Computed values

We ran r2SCAN on AuRhSnSe3 (space group Cmcm) and found that its V_zz(Rh) is 4.92 ×10²¹ V/m², its asymmetry parameter of the electric field gradient at Rh is 0.18, its V_zz(Sn) is -13.9 ×10²¹ V/m² and its asymmetry parameter of the electric field gradient at Sn is 0.62. When tetragonal SrLa4In5 (space group P4/mmm) is calculated with r2SCAN, the V_zz(Sr) is -1.02 ×10²¹ V/m², the asymmetry parameter of the electric field gradient at Sr is 0.00, the magnitude of the Sr quadrupole coupling constant is 7.49 MHz and the highest-frequency Sr NQR line is 1.25 MHz. When orthorhombic BiFe(SeO3)3 (space group P212121) is calculated with r²SCAN+U, the V_zz(Bi) is -27.7 ×10²¹ V/m², the asymmetry parameter of the electric field gradient at Bi is 0.41, the magnitude of the Bi quadrupole coupling constant is 282 MHz, the highest-frequency Bi NQR line is 46.4 MHz, the V_zz(Fe) is -3.26 ×10²¹ V/m² and the asymmetry parameter of the electric field gradient at Fe is 0.06. When cubic FeTe2 (space group Pa-3) is calculated with r2SCAN, the V_zz(Fe) is 10.3 ×10²¹ V/m², the asymmetry parameter of the electric field gradient at Fe is 0.03, the V_zz(Te) is 46.7 ×10²¹ V/m² and the asymmetry parameter of the electric field gradient at Te is 0.01. In experiments on FeTe2 (Pnnm), the field gradient asymmetry is 0.2 (for Fe, give or take 0.1, at 4.2 K, by Mössbauer spectroscopy in a field, on a polycrystal). When hexagonal Nb2Ni3Al (space group P63/mmc) is calculated with r2SCAN, the V_zz(Nb) is -0.29 ×10²¹ V/m², the asymmetry parameter of the electric field gradient at Nb is 0.00, the magnitude of the Nb quadrupole coupling constant is 2.23 MHz, the highest-frequency Nb NQR line is 0.372 MHz, the V_zz(Ni) is 1.23 ×10²¹ V/m² and the asymmetry parameter of the electric field gradient at Ni is 0.89. We ran r2SCAN on Hf6Co7Ga16 (space group Fm-3m) and found that its V_zz(Hf) is 16.6 ×10²¹ V/m², its asymmetry parameter of the electric field gradient at Hf is 0.00, its magnitude of the Hf quadrupole coupling constant is 1349 MHz and its highest-frequency Hf NQR line is 289 MHz. When BaAg(SO4)2 (space group P-1) is calculated with r2SCAN, the V_zz(S) is -1.47 ×10²¹ V/m², the asymmetry parameter of the electric field gradient at S is 0.46, the magnitude of the S quadrupole coupling constant is 2.47 MHz and the highest-frequency S NQR line is 1.28 MHz. We ran r2SCAN on orthorhombic RbP4N7 (space group Pnma) and found that its V_zz(Rb) is -4.00 ×10²¹ V/m², its asymmetry parameter of the electric field gradient at Rb is 0.17, its magnitude of the Rb quadrupole coupling constant is 12.9 MHz and its highest-frequency Rb NQR line is 6.49 MHz.